Reported measurements

UB2 (hexagonal, P6/mmm, Z = 1) by measurement -> conventional cell volume 34 Å³
ZrN (fcc, Fm-3m, Z = 4) by measurement -> conventional cell volume 96 Å³
TbMg (Pm-3m, 2 atoms per cell, diffraction) by measurement -> conventional cell volume 54 Å³
C5H4N2 (P-1, Z = 2, 190 K, diffraction) by measurement -> conventional cell volume 225 Å³
DyNiH3SO7 (Pnma, Z = 4, 293 K, diffraction) by measurement -> conventional cell volume 514 Å³
Pt3In7 (D8f, Im-3m, 40 atoms per cell) by measurement -> conventional cell volume 840 Å³
Sr2ZnSn2OS6 (tetragonal, P-421m, 24 atoms per cell) by measurement -> conventional cell volume 591 Å³
MnAs (pyrrhotite type, P63/mmc, Z = 2, 293 K) by measurement -> conventional cell volume 68 Å³
SrGeO3 (C2/c, Z = 12, 293 K, diffraction) by measurement -> conventional cell volume 955 Å³
NaGdTiO4 (tetragonal, P4/nmm, 14 atoms per cell, X-ray diffraction) by measurement -> conventional cell volume 177 Å³
Li (bcc, Im-3m, 2 atoms per cell, 298 K) by measurement -> conventional cell volume 43 Å³
HoVO4 (I41/amd, 24 atoms per cell) by measurement -> conventional cell volume 319 Å³
NaRbS (PbFCl type, P4/nmm, 6 atoms per cell) by measurement -> conventional cell volume 167 Å³
C13H16Ru (P212121, Z = 4, single crystal, 150 K, single-crystal X-ray diffraction) by measurement -> conventional cell volume 1070 Å³
Al2O3 (Pna21, 40 atoms per cell, diffraction) by measurement -> conventional cell volume 359 Å³
YbRe3O12 (P63/m, Z = 2, diffraction) by measurement -> conventional cell volume 526 Å³